{"formula": "Ni24Ir5", "sg": "I-43m", "xc": "r2SCAN", "volume [Å³ per atom]": 11.3}
{"formula": "Pm-3m ScAl3(110) grown on P63/mmc YCuO2(11-22), fit 2", "xc": "r2SCAN+rVV10", "shortest distance across [Å]": 1.83, "interface dipole [eV]": 1.56}
{"formula": "RbTl3Np2Se6", "sg": "C2/m", "xc": "r2SCAN+rVV10", "energy above hull [meV/atom]": 49, "cohesive energy [eV/atom]": 3.99, "density [g/cm³]": 7.33, "formation energy with spin-orbit coupling [eV/atom]": -1.115}
{"formula": "hafnium indium carbide (Hf2InC)", "sg": "R3m", "xc": "r2SCAN", "lowest optical phonon at the zone centre (negative if imaginary) [cm⁻¹]": 76.13}
{"formula": "Sr3Au2", "sg": "P4/mbm", "xc": "r2SCAN", "electrons per atom (filled shells, Au 5d)": 9.9, "band centre from the Fermi level (filled shells, Au 5d) [eV]": -4.64}
{"formula": "P63/mmc NbSe2(0001) grown on P-3m1 SrMg2Bi2(0001)", "xc": "r2SCAN+rVV10", "shortest distance across [Å]": 2.63}
{"formula": "Y2CoRhAl", "sg": "Imm2", "xc": "r2SCAN", "plasma frequency [eV]": 2.06, "rms Fermi velocity [×10⁵ m/s]": 2.50, "resistivity times mean free path [×10⁻¹⁶ Ω m²]": 32.6, "lowest plasma frequency [eV]": 1.51, "highest plasma frequency [eV]": 2.82, "resistivity times mean free path along best axis [×10⁻¹⁶ Ω m²]": 19.3}
{"formula": "C10H15N3O4", "sg": "Pc", "xc": "r2SCAN+rVV10", "bulk over shear modulus": 2.91, "longitudinal sound speed [km/s]": 3.88, "transverse sound speed [km/s]": 1.89, "mean sound speed [km/s]": 2.12, "Debye temperature [K]": 307, "minimum lattice thermal conductivity [W/(m K)]": 1.0}
{"formula": "PuBr2Cl4", "sg": "C2/m", "xc": "HSE06", "theoretical least direct gap [eV]": 1.10}
{"formula": "CaCuP", "sg": "Amm2", "xc": "PET-OMat-S (machine-learned potential)", "bulk modulus [GPa]": 73}
{"formula": "Hf3ZrPt4", "sg": "Pm", "xc": "r2SCAN", "field gradient Vzz (Zr) [×10²¹ V/m²]": -6.25, "field gradient's asymmetry (Zr)": 0.97, "quadrupole coupling size (Zr) [MHz]": 26.6, "highest NQR line (Zr) [MHz]": 7.07}
{"formula": "CaCu2Sb2", "sg": "P4/nmm", "xc": "r2SCAN", "density [g/cm³]": 6.34}
{"formula": "PbSe3", "sg": "P21/m", "case": "holes", "xc": "r2SCAN + spin-orbit coupling", "remark": "The undoped crystal's own electrons and holes change the coefficient by 10 μV/K or more up to 10¹⁸ per cm³ at 300 K, up to 10¹⁹ at 600 K and up to 10²⁰ at 900 K, and the second set's often at heavier doping and lower temperature too. Those values hang on the gap, and on giving electrons and holes the same relaxation time. r2SCAN usually makes a gap too narrow. HSE06 gives these bands a gap of 0.39 eV", "Seebeck coefficient at 600 K (doping 1e+18 per cm³) [μV/K]": 121, "Seebeck coefficient at 600 K (doping 1e+19 per cm³) [μV/K]": 285, "Seebeck coefficient at 600 K (doping 1e+20 per cm³) [μV/K]": 236, "Seebeck coefficient at 600 K (doping 1e+21 per cm³) [μV/K]": 78}
{"formula": "AgSbS2", "sg": "Pnma", "case": "(010) surface, 9.6 Å film", "xc": "HSE06", "mean distance to the nearest neighbour [Å]": 2.428, "distance between the film's outermost nuclei [Å]": 8.283, "shortest distance between two atoms [Å]": 2.359}
{"formula": "cubic cadmium selenide", "sg": "F-43m", "case": "+0.75% [111] uniaxial strain", "xc": "PBEsol", "mean electron mass [electron masses]": 0.05, "expt.": "CdSe (F-43m): electron mass 0.119 m_e (film, doped, 10.5 nm, 4.2 K, cyclotron resonance)"}
{"formula": "Zn3Mn9O16", "sg": "P-4m2", "xc": "HSE06, on the structure from r2SCAN+rVV10", "electronic permittivity": 4.59}